First-principles data

According to r2SCAN + SOC, V2CrMn in P4/mmm has a spin magnetization μ₀M of 0.15 T.
At the r2SCAN + SOC level, Fe3Co3Si2 in R3m shows a spin magnetization μ₀M of 1.48 T. As measured, Fe1.5Co1.5Si (alloy, Fm-3m) has a saturation moment per atom of 1.405 μB (1.8 K, SQUID magnetometry).
At the r2SCAN + SOC level, NbV2Ir3 in P4/mmm shows a spin magnetization μ₀M of 0.22 T.
According to r2SCAN + SOC, CN2O2V2 in P-3m1, no. 164 has a spin magnetization μ₀M of 0.66 T.
According to r2SCAN + SOC, FeNi3 in Pmmm, no. 47 has a spin magnetization μ₀M of 1.35 T. Experiment gives FeNi3 (Pm-3m) a saturation magnetisation of 1.265 T (300 K).
According to r2SCAN + SOC, Ge4MnNi3Sr2 in P-4m2, no. 115 has a spin magnetization μ₀M of 0.21 T.
According to r2SCAN + SOC, FeMn2S4 in Imma, no. 74 has a spin magnetization μ₀M of 0.36 T.
According to r2SCAN + SOC, Sc6Co5Pd in Cmmm has a spin magnetization μ₀M of 0.10 T.
At the r2SCAN + SOC level, AgCrTi2 in P4/mmm, no. 123 shows a spin magnetization μ₀M of 0.17 T.
According to r2SCAN + SOC, CaCo3P2 in C2/m, no. 12 has a spin magnetization μ₀M of 0.35 T.
According to r2SCAN + SOC, Hf2CoAs2 in P63/mmc has a spin magnetization μ₀M of 0.12 T.
At the r2SCAN + SOC level, Hf2Fe5B4 in Fmmm shows a spin magnetization μ₀M of 0.28 T.
At the r2SCAN + SOC level, Al2CoPd in P4/mmm, no. 123 shows a spin magnetization μ₀M of 0.25 T.
At the r2SCAN + SOC level, Zr2CrPd in P4/mmm shows a spin magnetization μ₀M of 0.21 T.
According to r2SCAN + SOC, CrHfSe4 in P2/m has a spin magnetization μ₀M of 0.21 T.
According to r2SCAN + SOC, Ni8Rh2Ge in C2/m has a spin magnetization μ₀M of 0.56 T.
At the r2SCAN + SOC level, CoNbRuSc in P4mm, no. 99 shows a spin magnetization μ₀M of 0.22 T.
According to r2SCAN + SOC, FeMnY2 in R3m, no. 160 has a spin magnetization μ₀M of 0.06 T.
According to r2SCAN + SOC, CoFe5 in Cmmm, no. 65 has a spin magnetization μ₀M of 2.53 T.
At the r2SCAN + SOC level, CoGe3Ni12 in P4/mmm, no. 123 shows a spin magnetization μ₀M of 0.37 T.
At the r2SCAN + SOC level, FeNi2Zn in I4/mmm, no. 139 shows a spin magnetization μ₀M of 1.05 T.
At the r2SCAN + SOC level, CoMg3Rh2Sn3 in P-62m, no. 189 shows a spin magnetization μ₀M of 0.06 T.
According to r2SCAN + SOC, GaNi2Rh in P4/mmm, no. 123 has a spin magnetization μ₀M of 0.33 T.
According to r2SCAN + SOC, Ga4Mn2Ti in I4/mmm, no. 139 has a spin magnetization μ₀M of 0.56 T.